Compound	Space group	System	Method	Remark	Result	experimental value
BaSi4	I4/mmm	-	PBEsol	-	magnetic moment 0.0 μB per atom	-
L12 Ag3Mg	-	-2.4% equibiaxial strain in (001)	PET-OMat-S (machine-learned potential)	-	energy relative to the unstrained cell 4.948 meV/atom; mean in-plane stress, positive in tension -1.793 GPa	-
GaAlF4	P21/m	-	HSE06	-	theoretical band gap 4.3 eV	-
AlKSiS4	P4/nbm, no. 125	-	r²SCAN	-	theoretical band gap 3.7 eV	-
platinum disulphide	P-3m1, no. 164	2D sheet, 2L	PBE+D3(BJ)	-	cleavage energy 0.6 J/m²	-
InCo2Y	Pmma, no. 51	-	r²SCAN	the magnetic order is undecided	largest atomic moment 1.92 μB; magnetisation 0.00 T; size of the spin polarisation at Fermi level 0.0 %; lead of parallel spins over the best other order -2.3 meV per magnetic atom	-
BiMg3	Pm-3m, no. 221	Cd-for-Bi substitution (Cd_Bi), x_Cd = 12.5%	PBEsol	-	density of states within about 0.4 eV of the Fermi level 0.386 states/eV per atom	-
Ca2SrNSb	P4/mmm, no. 123	-	LAK	doubtful: the cell and its end members may not have kept one structure	energy of mixing from Ca3NSb and Sr3NSb in the Pm-3m structure 22.04 meV/atom	-
MnPaF6	Fm-3m	-	r²SCAN+U	-	density 4.14 g/cm³; energy above competing phases 33 meV/atom	-
B2 YAu	-	-	PET-OMat-S (machine-learned potential)	without LO-TO splitting	highest zone-center phonon 95 cm⁻¹	-
ordered In0.5Ga0.5P	P3m1, no. 156	uniaxially strained by +1.2% along [0001]	PBEsol	-	shear modulus (Hill average) 39.44 GPa; Young's modulus (Hill average) 99.83 GPa; elastic constant C11 126.6 GPa; elastic constant C12 47.34 GPa; elastic constant C13 34.11 GPa	-
YCa2S3	C2/m, no. 12	-	r²SCAN	-	magnetic moment 0.0 μB per atom	-
Pb2RaF6	Immm, no. 71	-	r²SCAN+rVV10	-	lowest optical vibration 42 cm⁻¹; top vibration frequency 331 cm⁻¹	-
WOsB3	P63mc	-	r²SCAN	-	formation energy -0.3 eV per atom	-
YSc2Zr4Ir3	P4/mbm	-	r²SCAN	-	formation energy -0.6 eV per atom	-
KLaTi2O6	Fm-3m	-	r²SCAN	-	shear modulus (Hill average) 117.6 GPa; Young's modulus (Hill average) 294.2 GPa; elastic constant C11 357.7 GPa; elastic constant C12 116.2 GPa; elastic constant C44 115.6 GPa	-
OsSi4P4	P1, no. 1	-	r²SCAN	-	static dielectric constant 16	-
Sc4Rh7Ge6	Im-3m	compare: mixture	RPBE against the same mixture	-	energy in RPBE above the mixture of its competing phases -56 meV per atom	-
Li2GeTeO6	R3	-	HSE06	-	theoretical band gap 5.3 eV	band gap = 4.65 eV (powder, diffuse reflectance)
ruthenium diselenide	Pa-3, no. 205	pressurized to 4.5 GPa	PBEsol	-	volume 17 Å³ per atom	RuSe2 (Pa-3) at ambient pressure: volume = 17.41 Å³/atom (diffraction)
Cu2LiSi	Fm-3m, no. 225	-	PBEsol	-	bulk modulus 118 GPa	-
Gd2CO	I41/amd, no. 141	-	PBE	-	density 8.88 g/cm³; energy above competing phases -45 meV/atom; cohesive energy 6.23 eV/atom; states at Fermi level 0.10 per eV per atom	-
BiSbI6	R3, no. 146	2D sheet, 2L	PBE+D3(BJ)	-	cleavage energy 0.2 J/m²	-
CsCu2Br3	Cmcm	+0.5% uniaxial strain along [010]	GLLB-SC	-	theoretical smallest direct gap 3.685 eV	unstrained CsCu2Br3 (Cmcm): optical gap = 3.89 eV (powder, photoluminescence excitation peak at room temperature)
FeMnCl4	C2/m, no. 12	2D sheet, 2L	rVV10	-	cleavage energy 0.3 J/m²	-
LuOI	P4/nmm	-	rev-vdW-DF2	-	formation energy -2.7 eV per atom	-
TiPtAl	P63/mmc	no spin	r²SCAN	-	density 9.81 g/cm³; cohesive energy 5.63 eV/atom; states at Fermi level 0.62 per eV per atom	-
Na3NbSe4	P-43m	-	HSE06	-	theoretical least direct gap 3.44 eV; density 2.16 g/cm³; energy above competing phases -17 meV/atom	-
stannite Cu2ZnGeS4	I-42m	-	PET-OMAD-S (machine-learned potential)	-	shear modulus (Hill average) 32.84 GPa; Young's modulus (Hill average) 86.96 GPa; elastic constant C11 107.9 GPa; elastic constant C12 69.85 GPa; elastic constant C13 69.07 GPa; elastic constant C33 109.5 GPa	-
AgCdI3	Cc	-	PBEsol	-	formation energy -0.4 eV per atom	-
manganese ditelluride	P-3m1, no. 164	double counting: fixed, kelvin: 600	PBEsol+DMFT at 600 K with a fixed double counting, paramagnetic	-	paramagnet's gap by DMFT 0.0 eV; paramagnet's largest lasting local moment along one axis by DMFT 3.3 μB; largest instantaneous local moment along one axis by DMFT 3.51 μB	-
ordered W0.25Mo0.75	P2/m, no. 10	-	PBEsol	-	lowest optical phonon at the zone centre (negative if imaginary) 141.4 cm⁻¹; electron-phonon coupling constant λ 0.380; electrons' mean free path at 300 K 13.53 nm	-